Compound	Space group	System	Functional	Bulk modulus K [GPa]	experiment
γ-CuI	F-43m	-	PET-OMAD, Reuss's bound at 300 K, on a structure that the potential relaxed and DFT didn't	46	bulk modulus 35.5 GPa
Rb<sub>2</sub>S<sub>5</sub>	P2<sub>1</sub>2<sub>1</sub>2<sub>1</sub>	-	r2SCAN meta-GGA	12	-
Ta2Au	C2/m	on the lattice of V2Au	PET-OMat-S (machine-learned potential)	384	-
Mg<sub>2</sub>ZnSi	Amm2	-	PET-OMat-S (machine-learned potential)	56	-
MgSn<sub>2</sub>O<sub>5</sub>	Cmc2<sub>1</sub>	-	DFT (PBEsol)	141	-
Mo<sub>3</sub>Al<sub>2</sub>Si<sub>4</sub>	C2	-	r2SCAN meta-GGA	200	-
VF<sub>4</sub>	P2<sub>1</sub>/c	-	r2SCAN+U+rVV10	29	-
(KrF2)(ClF5)	P212121	-	r2SCAN+rVV10	10	-
spinel ZnGa2O4	Fd-3m	-	revPBE	159	bulk modulus 233 GPa (spinel)
Cr5Mn	Cmmm	-	r2SCAN meta-GGA	77	-
Cs<sub>3</sub>KLi<sub>4</sub>O<sub>4</sub>	P1	-	DFT (PBEsol)	16	-
ScPt<sub>2</sub>Sn	Cmcm	-	r2SCAN meta-GGA	141	-
Li<sub>2</sub>GeS<sub>3</sub>	Cc	-	r2SCAN meta-GGA	36	-
β-Bi<sub>2</sub>O<sub>3</sub>	-	-	r2SCAN meta-GGA	35	bulk modulus 38 GPa (powder, synchrotron X-ray diffraction in a diamond anvil cell)
LaPd<sub>7</sub>As<sub>2</sub>	I4/mmm	-	r2SCAN meta-GGA	133	-
Ca2Pd2Ge	C2/c	-	r2SCAN meta-GGA	68	-
Ruddlesden–Popper Na<sub>2</sub>La<sub>2</sub>Ti<sub>3</sub>O<sub>10</sub>	-	-	r2SCAN meta-GGA	135	-
Mg4TeSe2S	P-4m2	-	r2SCAN+rVV10	49	-
BaGeTeO<sub>6</sub>	P312	-	r2SCAN meta-GGA	106	-
ScTiCo<sub>2</sub>	P4/mmm	-	r2SCAN meta-GGA	130	-
SrBeGe	P6<sub>3</sub>/mmc	-	DFT (PBEsol)	58	-
Mg<sub>4</sub>SnSb	P4/mmm	-	r2SCAN meta-GGA	41	-
Ag<sub>2</sub>CdSnTe<sub>4</sub>	I-42m	-	r2SCAN+rVV10	44	-
ordered Cd<sub>0.2</sub>Hg<sub>0.8</sub>S	I-4	-	Stillinger-Weber (force field)	67	-